DFT results

Within hybrid DFT (HSE06), the (11$\bar{2}$0) Cd$_{2}$Hg$_{2}$SSe$_{3}$ surface [P3m1] (slab thickness = 8.6 Å) is found to have a calculated smallest valence-to-conduction band gap at the same k-point of 1.994 eV.
Cr(110) on WC-ended W2C(110) (ζ-Fe2N structure) was studied in r²SCAN+rVV10, where its interface separation energy equals 4.35 J m-2, its work of adhesion W$_{ad}$ (at most 2γ_metal) equals 4.35 J m-2 and its equilibrium interfacial distance d$_{0}$ equals 1.47 angstrom.
ScRh$_{3}$Zn$_{2}$ [P$\bar{3}$m1] was studied in DFT (r2SCAN), where its optical dielectric constant (real part, 633 nm) equals 0.24 and its imaginary part of the dielectric constant at a wavelength of 633 nm equals 18.
Rb$_{4}$GeTcS$_{6}$ [P1] was studied in r²SCAN+rVV10, where its distance between the nearest germanium and sulfur atoms equals 2.18 angstrom, its distance between the nearest technetium and sulfur atoms equals 2.18 angstrom and its distance between the nearest rubidium and sulfur atoms equals 3.23 angstrom.
Within MACE-MPA-0 (machine-learned potential), Ta$_{2}$Mo$_{4}$C$_{3}$N$_{3}$ [P3m1] (remark: without LO-TO splitting) is found to have a highest phonon wavenumber at q = 0 (without LO–TO splitting) of 594 cm-1.
Within SevenNet-0 (machine-learned potential), YLuK$_{2}$F$_{8}$ [P4/mmm] is found to have a formation energy of -3.68 eV atom⁻¹.
ThSi2-type yttrium disilicide [I4$_{1}$/amd] (300 K) was studied in DFT (r2SCAN), where its percentage ratio of third-order to harmonic forces under classical thermal sampling equals 22, its percentage share of four-phonon interactions in the scattering of heat-conducting phonons equals 4 and its percent of lattice heat conduction due to interband phonon tunneling equals 6.
Rb$_{2}$MnF$_{5}$ [P4/mmm] was studied in r²SCAN+U, where its bulk modulus equals 25 GPa.
HgSb$_{2}$S [R3m] was studied in rev-vdW-DF2, where its ρ equals 6.56 g/cm³ and its formation energy with respect to competing phases equals 147 meV atom⁻¹.
Cu$_{3}$AsS$_{2}$Se$_{2}$ [Fmm2] was studied in vdW-DF3-opt1, where its average DOS within approximately ±0.2 eV of the Fermi level equals 0.233 states/eV per atom.
MgLaZn2In [C2] was studied in DFT-PBEsol, where its average DOS within approximately ±0.4 eV of the Fermi level equals 0.569 states/eV per atom and its energy difference ΔE with respect to the I$\bar{4}$m2 ordered configuration equals 21.04 meV atom⁻¹.
Ru$_{6}$PtNi$_{2}$ [P$\bar{3}$m1] (at a pressure of 3 GPa) was studied in hybrid DFT (HSE06), where its volume per atom equals 12.9 Å³/atom.
YCuAg2 [Cmcm] was studied in DFT (r2SCAN), where its orbital-resolved DOS at E$_{F}$ for Y 4d (eV⁻¹ per Y atom) equals 0.94, its orbital-resolved DOS at E$_{F}$ for Cu 3d (eV⁻¹ per Cu atom) equals 0.079 and its orbital-resolved DOS at E$_{F}$ for Ag 4d (eV⁻¹ per Ag atom) equals 0.040.
the (10$\bar{1}$1) Mn$_{3}$Sb$_{2}$ surface [R$\bar{3}$m] (slab thickness = 17.9 Å) was studied in DFT-PBEsol (remark: doubtful), where its average nearest-neighbour interatomic distance equals 2.549 angstrom, its vertical distance between the film's topmost and bottommost nuclei equals 17.08 angstrom and its shortest interatomic distance equals 2.425 angstrom.
Within DFT (r2SCAN), Mo$_{2}$O$_{3}$(PO$_{4}$)$_{2}$ [P2$_{1}$/m] is found to have an electron effective mass along b of 3.8 m_e and an electron m* at 17° relative to the a axis of 9.5 m_e.
Y2CoRhGa4 [Amm2] was studied in DFT (r2SCAN), where its average net Bader charge per Y atom equals 1.66 e, its average net Bader charge per Co atom equals -0.72 e, its average net Bader charge per Rh atom equals -1.31 e and its average net Bader charge per Ga atom equals -0.32 e.
Within DFT (r2SCAN), TaRu [P4/mmm] (+0.5% biaxial strain in the (100) plane) is found to have a volume per atom of 15.9 Å³/atom. In the lab, unstrained TaRu (P4/mmm) shows a volume of 15.37 Å³/atom (diffraction).
Within DFT (r2SCAN), the (100) Hf$_{5}$AlSn$_{2}$ surface [I4/mcm] (Hf termination above Sn) is found to have an out-of-plane displacement of outer hafnium atoms (positive away from the slab centre) of -0.33 angstrom.
Within r²SCAN+rVV10, Zn$_{2}$BeCl$_{6}$ [C2/c] is found to have an energy above the hull (EAH) of 19 meV atom⁻¹, a cohesive energy per atom of 3.18 eV atom⁻¹ and a ρ of 2.73 g/cm³.
olivine iron phosphate (300 K) was studied in r²SCAN+U, where its a-axis lattice thermal conductivity equals 7.9 W/m-K, its b-axis lattice thermal conductivity equals 8.0 W/m-K and its κ$_{ph}$ ∥ c equals 9.1 W/m-K.
Ag$_{3}$TaTe$_{4}$ [P$\bar{4}$3m] was studied in r²SCAN+rVV10 and r²SCAN, where its maximum longitudinal piezoelectric modulus e equals 0.12 C m⁻², its longitudinal piezoelectric d constant maximised over direction equals 7.5 pC/N, its maximum shear piezoelectric coefficient d equals 13.0 pC/N, its abs(d$_{h}$) equals 0.0 pC/N, its piezoelectric voltage constant g$_{33}$ maximized over crystal orientation equals 114 mV m/N and its largest squared electromechanical coupling coefficient for thickness vibration equals 0.7 %.
a cubic CdS(100)/cubic InP(100) stack, lattice match 2 was studied in r²SCAN+rVV10, where its shortest interfacial contact distance equals 2.51 angstrom and its interfacial dipole shift equals 0.639 eV.
Within r²SCAN+rVV10 with HSE06 band edges, Pt(111)/Ti-ended PbTiO$_{3}$(100) (tetragonal perovskite structure) is found to have an n-type SBH of 1.52 eV.
Imm2 Cu2GeTe3(101) on F-43m ZnS(111)A was studied in r²SCAN+rVV10, where its shortest interfacial contact distance equals 2.20 angstrom and its interfacial dipole shift equals -0.695 eV.